Computed values

Q: What does PBEsol give for NaPd4P2 (P42/mnm)?
A: The net spin moment is 0.00 μ_B/atom.

Task: estimate the r2SCAN result for Ti2InC MAX phase (biaxial ε∥ = +1%, (0001) plane).
Answer: mean atomic volume 15.3 A^3/atom

Q: What does r2SCAN give for RbBS3 (#14)?
A: The mean atomic volume is 23.9 A^3/atom.
Experimentally, it has a volume of 23.33 Å³/atom (diffraction).

Q: What does r2SCAN+rVV10 give for Na2PdAs2 (Cmcm)?
A: The bulk elastic modulus is 32 GPa.

Task: estimate the r2SCAN+rVV10 result for NaBaSb (P63/mmc).
Answer: net spin moment 0.00 μ_B/atom

Task: estimate the PW91 result for Ga2AlAs3 (I-4m2).
Answer: directional harmonic mean hole mass ⟨1/mh*⟩⁻¹ 0.128 m_0

Q: What does r2SCAN give for purple plague (AuAl2) (pressure: 2.5 GPa)?
A: The mean atomic volume is 17.7 A^3/atom.
In experiments on AuAl2 (Fm-3m) at ambient pressure, the volume is 18.00 Å³/atom (diffraction).

Q: What does isotropic Eliashberg theory in PBEsol give for YAl (Pm-3m)?
A: The isotropic Migdal–Eliashberg critical temperature is 0.0 K.